Formula, Symmetry, Case, Method, Remark, Result, observed
Sr2Sb2O7, "Cmcm, no. 63", -, r2SCAN, -, formation enthalpy -2.3 eV/atom, -
Gd3AlCrS7, P1, at 600 K, r2SCAN, -, cubic anharmonic force as a percentage of the harmonic force at classical thermal displacements 25; percentage share of four-phonon interactions in the scattering of heat-conducting phonons 9; off-diagonal contribution to lattice thermal conductivity in percent 40, -
CaAuIn2, "Cmcm, no. 63", -, r2SCAN, "metallic, and in good metals electrons carry most of the heat", Wiedemann–Franz electronic thermal conductivity at 300 K 48 W/mK; ratio of bulk to shear moduli (K/G) 1.85; longitudinal elastic wave velocity (v_l) 3.66 km s⁻¹; S-wave velocity V_S 2.05 km s⁻¹; average sound speed v_avg 2.28 km s⁻¹; Debye temperature T_D 237 K; minimal lattice thermal conductivity (k_min) 0.52 W/mK, -
FeRh2In, "P4/mmm, no. 123", under 6 GPa, LDA, -, density of states N(E) averaged over approximately E_F ± 0.2 eV 0.996 states/eV per atom; average electron speed at the Fermi level 2.056 10⁵ m/s; degree of spin polarisation around E_F -73.29 %; maximum local spin moment 3.021 Bohr magnetons, -
TiSnPtSe6, "P312, no. 149", under 3 GPa, SCAN+rVV10, -, cell volume per atom 22 Å3/atom, -
Fe4RhIr3, Pmmm, -, r2SCAN, -, cell volume per atom 13 Å3/atom, -
Ca3MgPd4, "P4/mmm, no. 123", -, r2SCAN, -, main component V_zz of the EFG tensor at Mg 0.23 ×10²¹ V/m²; Mg-site field-gradient asymmetry parameter 0.00; absolute value of the nuclear quadrupole coupling constant of magnesium 1.11 MHz; highest ν_NQR(Mg) 0.333 MHz, -
LaZnGa2, Cmcm, -, r2SCAN, -, unscreened plasma frequency 4.24 eV; rms band velocity at the Fermi level 6.19 ×10⁵ m/s; ρ_0 × λ 18.2 ×10⁻¹⁶ Ω m²; minimum plasma energy ħω_p 3.55 eV; largest principal plasma frequency 4.65 eV; ρλ along the most favorable axis 14.3 ×10⁻¹⁶ Ω m², -
ZrPt2S5Se, "P3m1, no. 156", -, HSE06+D3(BJ), -, bulk elastic modulus 57 GPa, -
Zr2InC MAX phase, P63/mmc, -, rVV10, -, C33 214 GPa; C44 71.5 GPa; C66 90.8 GPa, -
Ga2Te3, "I4_1md, no. 109", holes, r2SCAN + spin-orbit coupling, "The undoped crystal's own electrons and holes change the coefficient by 10 μV/K or more up to 10¹⁸ per cm³ at 900 K, and the second set's often at heavier doping and lower temperature too. Those values hang on the gap, and on giving electrons and holes the same relaxation time. r2SCAN usually makes a gap too narrow. HSE06 gives these bands a gap of 1.41 eV", maximum S²σ/τ at 300 K for abs(S) ≥ 100 μV/K 2.7 ×10¹⁰ W/(m K² s); maximum S²σ/τ at 600 K for abs(S) ≥ 100 μV/K 14 ×10¹⁰ W/(m K² s), -
ZnCr2Se4, "Fd-3m, no. 227", -, r2SCAN and HSE06, -, strongest IR peak position 267 cm⁻¹; integrated intensity of the strongest infrared absorption band 887 km/mol; infrared intensity sum 1134 km/mol; highest polar LO phonon frequency 297 cm⁻¹, -
ScCdNi4, "F-43m, no. 216", -, HSE06, -, softest optical mode frequency at q = 0 (negative if unstable) 132.4 cm⁻¹, -
TaSiAs, "P4/nmm, no. 129", -, r2SCAN, -, unscreened plasma frequency 2.75 eV; rms band velocity at the Fermi level 4.44 ×10⁵ m/s; ρ_0 × λ 31.3 ×10⁻¹⁶ Ω m²; minimum plasma energy ħω_p 2.59 eV; largest principal plasma frequency 3.04 eV; ρλ along the most favorable axis 28.6 ×10⁻¹⁶ Ω m², -
Ag, Fm-3m, -1.5% biaxial strain in the (111) plane, SCC-DFTB (tight binding), -, cell volume per atom 19 Å3/atom, unstrained Ag (Fm-3m): volume 17.06 Å³/atom (diffraction)
CaNi4Ag, F-43m, -, r2SCAN, -, "optical dielectric constant (real part, 633 nm) -5.1; imaginary part of the dielectric function at 633 nm 20", -